rhombohedral Hg3S2Te2Zn (R3m), with the lattice vectors of CdHg3S2Te2 by vdW-DF2 => frequency of the lowest Γ-point optical mode (negative values denote imaginary frequencies) 17.27 cm⁻¹
delafossite CuScO2 (R-3m), N on O's site by r2SCAN with HSE06 band edges (remark: further charges may be stable) => free-to-bound emission linewidth at 300 K (electron capture in charge state 0) 0.45 eV
tetragonal LiMgPdSn (P-42m) by r²SCAN => heat of formation -0.55 eV/atom
monoclinic Ca2PtSi2 (C2/m) by r2SCAN+DMFT at 600 K with a fixed double counting, paramagnetic => paramagnetic DMFT band gap 0.0 eV, DMFT mass enhancement 1.01, Sommerfeld coefficient γ per formula unit from DMFT 3.9 mJ/(mol K²), instantaneous local moment (DFT+DMFT) 0.803 μ_B, long-lived local magnetic moment (DMFT) 0.00 μ_B
orthorhombic InSb9Sr11 (Iba2) by r2SCAN+rVV10 => compression modulus 35 GPa
rhombohedral B6NbW2 (R-3m) by optB88-vdW => atomic volume 9.1 Å3/atom
tetragonal I4SeTl6 (P4/mnc) by HSE06 => atomic volume 40.9 Å3/atom [measured: volume 37.04 Å³/atom (diffraction)]
Y3Pt4Ga7 (C2/m) by r²SCAN => unscreened plasma energy of the conduction electrons 3.74 eV, smallest eigenvalue of the unscreened plasma frequency tensor 2.67 eV, lowest bulk plasmon energy 14.69 eV, negative of the ratio of the real to the imaginary part of the permittivity at 633 nm 0.35, solar-weighted absorptance of an optically thick sample 36 %, visible light transmission (VLT) through a 10 nm film 24 %
Ca3MgIn12 (P4/mmm) by r²SCAN (remark: metallic, and in good metals electrons carry most of the heat) => B/G 2.08, longitudinal wave speed c_L 3.34 km s⁻¹, transverse sound velocity 1.81 km s⁻¹, average elastic wave velocity v_m 2.02 km s⁻¹, θ_Debye 204 K, κ_L,min 0.45 W m⁻¹ K⁻¹
CuAlCr4Te8 (F-43m) by r2SCAN+rVV10 => B/G 2.11, longitudinal wave speed c_L 4.08 km s⁻¹, transverse sound velocity 2.20 km s⁻¹, average elastic wave velocity v_m 2.45 km s⁻¹, θ_Debye 247 K, κ_L,min 0.54 W m⁻¹ K⁻¹
cubic RuTa2W (Fm-3m) by r²SCAN => 5d orbital population per Ta atom (occupied states) 3.8, centre of gravity of the occupied Ta 5d states with respect to the Fermi energy -3.08 eV, 5d orbital population per W atom (occupied states) 5.2, centre of gravity of the occupied W 5d states with respect to the Fermi energy -2.51 eV, 4d orbital population per Ru atom (occupied states) 7.2, centre of gravity of the occupied Ru 4d states with respect to the Fermi energy -3.39 eV
tetragonal Al4Au3InY2 (P-4m2) by r²SCAN => calculated band gap 0.00 eV
monoclinic N3Sr2V (C2/c), nickel substitutional on vanadium by HSE06 => (+/2+) defect level above the top of the valence band 0.72 eV, (+/2+) defect level below the bottom of the conduction band 1.81 eV, (2-/+) defect level above the top of the valence band 1.47 eV, (2-/+) defect level below the bottom of the conduction band 1.06 eV, (3-/2-) defect level above the top of the valence band 2.34 eV, (3-/2-) defect level below the bottom of the conduction band 0.19 eV
tetragonal Si2Ti2W (P4/mbm) by HSE06 (remark: without LO-TO splitting) => top zone-centre optical mode 501 cm⁻¹
non-crystalline antimony-selenium-sulfur (26 at.% Sb, 37 at.% Se and 37 at.% S) by r2SCAN+rVV10 (remark: a learned potential made the glass) => c_v (harmonic, 100 K) 0.230 kJ/(kg K), c_v (harmonic, 150 K) 0.275 kJ/(kg K), c_v (harmonic, 200 K) 0.299 kJ/(kg K), c_v (harmonic, 250 K) 0.313 kJ/(kg K), c_v (harmonic, 300 K) 0.321 kJ/(kg K), c_v (harmonic, 400 K) 0.330 kJ/(kg K)
Nb2Se (001) (C2/m)/Al2O3 (01-12) (R-3c) by r2SCAN+rVV10 (remark: this method failed a lab check: work of separation) => interfacial work of separation 0.961 J/m²